Formula  Symmetry  System  measured  Method  Remark  Result
MoS$_{7}$Se$_{3}$W$_{4}$  Cm  2D form, 2 layers  -  r2SCAN+rVV10+SOC  doubtful  CBM depth below vacuum 4.3 eV
InCr2VO6  R3  at 600 K  -  r2SCAN+U  -  cubic anharmonic force as a percentage of the harmonic force at classical thermal displacements 21; four-phonon share of heat-carrying phonon scattering in per cent 5; percentage contribution of tunneling to thermal conductivity 10
GaMo$_{6}$N$_{2}$Ni$_{3}$  P2$_{1}$  -  -  r2SCAN meta-GGA  -  modulus of rigidity 142 GPa; elastic modulus 365 GPa
monoclinic KClO3  P21/m  -  -  r2SCAN meta-GGA  -  average Bader volume of K 19.8 Å3; average Bader volume of Cl 12.3 Å3; average Bader volume of O 17.3 Å3
Cs$_{2}$NpO$_{6}$Y  R-3m  -  -  r2SCAN meta-GGA  -  shortest Np–O bond length 2.01 Å; shortest Y–O bond length 2.24 Å; shortest Cs–O bond length 3.02 Å
Ga$_{2}$PtZr$_{5}$  I4/mcm  -  -  r2SCAN meta-GGA  -  theoretical density 8.17 g/cm^3
Ba$_{4}$CaF$_{10}$  I4/m  positive charge carriers (holes)  -  r2SCAN + spin-orbit coupling  The holes are so heavy that they may hop rather than move in bands, which the calculation assumes  maximum power factor per unit relaxation time (PF/τ) at room temperature 7.4 ×10¹⁰ W/(m K² s); maximum power factor per unit relaxation time (PF/τ) at 600 K 6.2 ×10¹⁰ W/(m K² s); maximum power factor per unit relaxation time (PF/τ) at 900 K 5.6 ×10¹⁰ W/(m K² s)
Y5PtIn2  Pbam  -  -  r2SCAN meta-GGA  -  DOS at the Fermi level (SOC included) 0.72 per eV per atom
GeLi$_{2}$Zn  F-43m  -  -  r2SCAN meta-GGA  -  bulk modulus divided by modulus of rigidity 1.15; longitudinal elastic wave velocity (v$_{l}$) 5.22 km/s; speed of sound (transverse waves) 3.31 km/s; average sound velocity 3.65 km/s; Debye temperature θ$_{D}$ 448 K; κ$_{L}$,min 1.1 W/m-K
Ca5LaAg6  Cmmm  -  -  r2SCAN meta-GGA  -  density of electronic states at ε$_{F}$ 0.72 per eV per atom
CuMnSrTe$_{3}$  P2$_{1}$/m  -  -  r2SCAN+rVV10  -  intraband plasma frequency 1.81 eV; Fermi-surface rms average of v$_{F}$ 2.44 ×10⁵ m/s; product of electrical resistivity ρ and carrier mean free path λ 40.0 ×10⁻¹⁶ Ω m²; lowest free-carrier plasma energy 1.21 eV; maximum Drude plasma frequency 2.39 eV; resistivity scaling figure of merit ρλ for the best axis 26.3 ×10⁻¹⁶ Ω m²
CSTi$_{2}$  P6$_{3}$/mmc  -  volume = 12.49 Å³/atom (diffraction)  revPBE  -  atomic volume 13 Å3/atom
Ba$_{2}$O$_{6}$UV  R-3m  -  -  r2SCAN+U  -  magnetisation μ$_{0M}$ 0.24 T
Gd$_{2}$O$_{6}$Ru  C2/c  -  -  r2SCAN meta-GGA  -  atomic volume 13 Å3/atom
Ca$_{2}$Ni$_{7}$P$_{4}$  Pmn2$_{1}$  -  -  r2SCAN meta-GGA  -  modulus of rigidity 72 GPa; elastic modulus 185 GPa
BFeHKO$_{9}$P$_{2}$  P2$_{1}$/c  -  BFeHKO9P2 (triclinic, P-1): density = 3.031 g/cm³ (single crystal, calculated from X-ray cell)  r2SCAN+U  -  modulus of rigidity 27.0 GPa; elastic modulus 66.4 GPa; Poisson's ratio 0.23; theoretical density 2.86 g/cm^3; bulk modulus 31.5 GPa; A^U 3.3
V3Mo5  P4/mmm  at 8 GPa  -  HSE12s+SOC  -  calculated electronic band gap 0.0 eV
NV$_{4}$  Pm-3m  -  -  r2SCAN+rVV10  -  atomic volume 12 Å3/atom
NpO$_{2}$  Fm-3m  Y$_\text{Np}$, 1 in 8  -  DFT (PBEsol)  -  total spin magnetic moment of the cell 20 μB; maximum atom-resolved spin moment 2.543 μB
Ag2TeSe2S  Cc  -  -  HSE06 + spin-orbit coupling  -  electrical conductivity per relaxation time σ/τ of the undoped material at 600 K 4.4e-05 ×10¹⁸ per Ω m s; electrical conductivity per relaxation time σ/τ of the undoped material at 900 K 0.0048 ×10¹⁸ per Ω m s
SrCu2As2  P4/nmm  -  -  r2SCAN meta-GGA  -  real permittivity ε′ at 633 nm 3.1; imaginary permittivity ε″ at 633 nm 3.8
Pb$_{6}$SSe$_{5}$  C2/m  +1% biaxial strain in the (100) plane  -  DFT (PBEsol)  without LO-TO splitting  highest Γ-point phonon frequency 165 cm-1
Ba5Bi3  P63/mcm  -  -  r2SCAN+rVV10  -  main component V$_{zz}$ of the EFG tensor at Bi 17.3 ×10²¹ V/m²; EFG asymmetry parameter η at the Bi site 0.31; magnitude of the Bi quadrupole coupling constant 177 MHz; highest nuclear quadrupole resonance frequency of bismuth 29.3 MHz
amorphous Si51Al34La15 oxynitride with 39% N  -  -  -  r2SCAN+rVV10  a learned potential made the glass; this method failed its lab check; its conductivities tend to be low  thermal conductivity at 100 K from Allen-Feldman theory 0.400 W/m-K; thermal conductivity at 150 K from Allen-Feldman theory 0.606 W/m-K; thermal conductivity at 200 K from Allen-Feldman theory 0.761 W/m-K; thermal conductivity at 250 K from Allen-Feldman theory 0.875 W/m-K; thermal conductivity at 400 K from Allen-Feldman theory 1.07 W/m-K; thermal conductivity at 500 K from Allen-Feldman theory 1.14 W/m-K
MgO$_{3}$Sn  Amm2  -  MgO3Sn (phase not stated): optical gap = 3.38 eV (film, direct allowed, spray-deposited from 1:1 Mg:Sn solution, annealed at 500 C, Tauc plot)  DFT-LDA  -  calculated electronic band gap 1.5 eV
zinc-blende AlAs  -  Be$_\text{Al}$–V$_\text{Al}$ center  -  r2SCAN meta-GGA  Be_Al–v_Al can rearrange into a lower defect  metastable E(-1/-2) - E$_{VBM}$ 0.80 eV
LuTc$_{2}$ Laves phase  -  -  -  r2SCAN meta-GGA  -  ρ × λ (worst axis) 11.8 ×10⁻¹⁶ Ω m²
Ga3Al2P3S3  Pmm2  Eu on Ga's site, site 2h at 0.5 0.17 0.49  -  r2SCAN with HSE06 band edges  -  zero-phonon line energy E$_{ZPL}$ for capture of an electron by the defect with charge 0 1.51 eV; reorganisation energy λ for electron capture by a centre of charge 0 0.14 eV; peak photon energy emitted if electron capture by the 0 charge state is radiative 1.37 eV; luminescence band width at room temperature for capture of an electron by the defect with charge 0 0.20 eV
Ti9Se2  Pbam  -  -  r2SCAN meta-GGA  -  elastic stiffness constant C$_{44}$ 72.9 GPa; elastic stiffness constant C$_{55}$ 59.2 GPa; elastic stiffness constant C$_{66}$ 61.7 GPa
BaTe$_{3}$ (100) [P-42$_{1}$m]/CaF$_{2}$ (111) [Fm-3m] stack  -  -  -  r2SCAN+rVV10 with HSE06 band edges  -  valence-band edge of the film above that of the substrate 3.99 eV; conduction-band edge of the film above that of the substrate -4.12 eV
(001) Ni$_{3}$Pt$_{4}$Ta surface  I4/mmm  terminated by 2 Pt over TaNi  -  r2SCAN meta-GGA  -  work function φ 4.8 eV
AgBr$_{8}$Na$_{6}$  Fm-3m  -  -  r2SCAN meta-GGA  -  average spin moment m$_{s}$ per Ag site including the moments it induces 1 μB